Within r2SCAN+rVV10, AlHTe (P1) is found to have an E_form of -0.28 eV atom⁻¹.
Within r2SCAN, BaThSiO5 (P21/c, No. 14) is found to have an E_form of -3.49 eV atom⁻¹.
Within r2SCAN+rVV10, C6H7NS (P-1, No. 2) is found to have an E_form of -0.03 eV atom⁻¹.
Ti2W2B4C3 (R-3m, No. 166) was studied in r2SCAN, where its E_form equals -0.53 eV atom⁻¹.
Within r2SCAN, KGa3 (I-4m2) is found to have an E_form of -0.23 eV atom⁻¹.
Na3SF (Pm-3m, No. 221) was studied in WC, where its E_form equals -1.68 eV atom⁻¹.
the yttrium tantalum carbide YTa4C4 (I4/m, No. 87) was studied in r2SCAN, where its E_form equals -0.68 eV atom⁻¹.
Within MACE-MPA-0+D3(BJ) (machine-learned potential), YAlCl6 (C2) is found to have an E_form of -2.11 eV atom⁻¹.
the scandium cobalt antimonide ScCoSb (F-43m, No. 216) was studied in r2SCAN, where its E_form equals -0.62 eV atom⁻¹.
the calcium zinc tungsten oxide CaZn2WO6 (R3, No. 146) was studied in LDA (remark: doubtful: it includes the strain energy of another functional's geometry), where its E_form equals -2.38 eV atom⁻¹.
Within rVV10, SnTa2Te5Se (Cm, No. 8) is found to have an E_form of -0.25 eV atom⁻¹.
the La-Co-Rh-Au compound La6CoRh2Au (R3, No. 146) was studied in r2SCAN, where its E_form equals -0.47 eV atom⁻¹.
Within r2SCAN, Gd6SeO12 (R-3, No. 148) is found to have an E_form of -3.13 eV atom⁻¹.
Within r2SCAN+U, the lanthanum copper cobalt oxide LaCu3Co4O12 (Im-3, No. 204) is found to have an E_form of -1.36 eV atom⁻¹.
As measured, Li2MoO4 (R-3) has a formation enthalpy of -1520 kJ/mol, or -2.251 eV/atom (298.15 K, National Bureau of Standards evaluation of thermochemical measurements). Within r2SCANh, phenacite-type lithium orthomolybdate is found to have an E_form of -2.31 eV atom⁻¹.
the Co-Rh-Ag compound CoRhAg14 (Cmmm, No. 65) was studied in LDA (remark: doubtful: it includes the strain energy of another functional's geometry), where its E_form equals 0.16 eV atom⁻¹.